DFT results

Calculations on CaGa2P2 (P2/m) with DFT (r2SCAN) yield an atomic volume of 21 Å^3/atom.
Calculations on HfNbTa2C4 (P2/m) with DFT (PBEsol) yield an atomic volume of 11 Å^3/atom.
With DFT (r2SCAN), we obtain for Ca2AgZn3Al4 (P-4m2) an atomic volume of 20 Å^3/atom.
With DFT (PBEsol), we obtain for SmRh2 (Fd-3m) an atomic volume of 18 Å^3/atom. In the lab, SmRh2 (Fd-3m) shows a volume of 17.61 Å³/atom (diffraction).
With r2SCAN+rVV10, we obtain for Ba2Ag2S3 (C2/m) an atomic volume of 25 Å^3/atom.
With r2SCAN+U, we obtain for SrCrCmZrO6 (R3m) an atomic volume of 13 Å^3/atom.
Calculations on TiFe3Al2 (P4/mmm) (biaxially strained by -3.6% in the (001) plane) with PET-OMat-S (machine-learned potential) yield an atomic volume of 12 Å^3/atom.
With DFT (r2SCAN), we obtain for SrTi(AsO4)2 (C2/m) an atomic volume of 14 Å^3/atom.
With DFT (PBEsol), we obtain for Pb4CdTe5 (I4/m) an atomic volume of 32 Å^3/atom.
With DFT (r2SCAN), we obtain for Lu3ThV4O12 (Pm) an atomic volume of 11 Å^3/atom.
Calculations on SrY4Mg5 (P4/mmm) with DFT (r2SCAN) yield an atomic volume of 29 Å^3/atom.
Calculations on VCuAl2 (P4/mmm) with r2SCAN+SOC yield an atomic volume of 13 Å^3/atom.
Calculations on Mn3Fe3PtCo (P4mm) (biaxially strained by +0.75% in the (001) plane) with SevenNet-l3i5 (machine-learned potential) yield an atomic volume of 12 Å^3/atom.
With DFT (PBEsol), we obtain for B2 lead(II) selenide (at a pressure of 4 GPa) an atomic volume of 24 Å^3/atom. As measured, PbSe (Fm-3m) at ambient pressure has a volume of 28.71 Å³/atom (diffraction).
With DFT (r2SCAN), we obtain for Ti6Be23 (Fm-3m) an atomic volume of 10 Å^3/atom.
Calculations on CBr4N2S3 (Pna21) with rVV10 yield an atomic volume of 24 Å^3/atom.
With DFT (r2SCAN), we obtain for RbSrCl3 (R-3) an atomic volume of 36 Å^3/atom.
With rev-vdW-DF2, we obtain for OsB2 (P63/mmc) an atomic volume of 9 Å^3/atom. Experiment gives OsB2 (Pmmn) a volume of 9.18 Å³/atom (diffraction).
Calculations on PbYGaCl6 (P42nm) with r2SCAN+rVV10 yield an atomic volume of 31 Å^3/atom.
Calculations on YInTe2 (P2/m) with r2SCAN+rVV10 yield an atomic volume of 34 Å^3/atom.
Calculations on AgSnP14 (Pnma) with DFT (r2SCAN) yield an atomic volume of 22 Å^3/atom.
With DFT (r2SCAN), we obtain for LaAg8Se6 (R-3) an atomic volume of 24 Å^3/atom.
Calculations on Mg2BeS2Te (Cmc21) with DFT (PBEsol) yield an atomic volume of 22 Å^3/atom.
Calculations on LaY9In2 (P4/mmm) with DFT (r2SCAN) yield an atomic volume of 31 Å^3/atom.